Crystal	Space group	Case	Method	Remark	Result	experimental value
NaSnAs	P3m1	-	PET-MAD-S 1.6 (machine-learned potential)	-	bulk modulus B 33 GPa	-
Ca2NiPtO6	P21/c, No. 14	-	r2SCAN+U	-	r.m.s. amplitude of vibration of calcium parallel to the a axis at 298 K 0.088 Å; root-mean-square displacement of calcium atoms along b at 298 K 0.083 Å; 298 K rms displacement ⟨u_c²⟩^(1/2) of calcium atoms 0.089 Å; r.m.s. amplitude of vibration of nickel parallel to the a axis at 298 K 0.071 Å; root-mean-square displacement of nickel atoms along b at 298 K 0.070 Å; 298 K rms displacement ⟨u_c²⟩^(1/2) of nickel atoms 0.068 Å	-
BiAsSe3	P21/m, No. 11	-	r2SCAN+rVV10	-	E_above_hull 66 meV per atom; cohesive energy (E_coh) 2.96 eV/atom; density 6.48 g/cm^3; SOC-corrected formation energy -0.172 eV/atom	-
TlPt3O4	Fm-3m, No. 225	-	r2SCAN shifted to the HSE06 gap	-	α_dir(589 nm) 0.00 per μm; ideal solar conversion efficiency of a 0.5 micron thick PV cell without phonon-assisted absorption 14.3 %	-
LaZn2Al2	I4/mmm, No. 139	-	r2SCAN meta-GGA	-	phonon energy at 50% accumulation of the 77 K electrical resistivity 13 meV	-
Ag2BeGeS4	I-4, No. 82	germanium vacancy (VGe)	r2SCAN with HSE06 band edges	further charges may be stable	E(+2/0) - E_VBM 0.83 eV; E_CBM - E(+2/0) 1.83 eV; E(0/-1) - E_VBM 1.52 eV; E_CBM - E(0/-1) 1.13 eV; E(-1/-2) - E_VBM 1.62 eV; E_CBM - E(-1/-2) 1.04 eV	-
KTaO3	Pm-3m	-	HSE06 hybrid DFT	-	calculated energy band gap 3.55 eV	band gap = 3.6 eV (powder, diffuse reflectance absorption spectroscopy)
NiBr2	R-3m	-	r2SCAN+U+rVV10	-	bandgap pressure coefficient αP -29.2 meV/GPa; calculated dE_g/d ln V 0.68 eV; calculated direct band gap deformation potential ∂Eg,dir/∂ln V 0.11 eV; log-log slope of magnetic moment versus volume 0.05; modulus of hydrostatic compression 23.2 GPa	bulk modulus = 26.8 GPa
SrCa3Zn2	P4mm	neutral Sr vacancy, 24-atom cell	rev-vdW-DF2	-	electronic DOS in a window of about ±0.4 eV centered on the Fermi energy 0.906 states/eV per atom	-
Tm3Cu4Si4	Immm	-	r2SCAN meta-GGA	-	shear modulus 88.1 GPa; tensile modulus 213 GPa; negative ratio of transverse to axial strain 0.21; density 8.19 g/cm^3; modulus of hydrostatic compression 121 GPa; AU 0.07	-
KAg2CuSe2	C2/m, No. 12	-	r2SCAN shifted to the HSE06 gap	-	n(589 nm) at 6° from the a axis 2.71; index of refraction for b-polarized light (589 nm) 2.79; refractive index n for 589 nm light polarised almost normal to the a–b plane 3.00	-
Cu2PSe4	I-42m, No. 121	-	r2SCAN meta-GGA	-	enthalpy of formation -0.18 eV/atom	-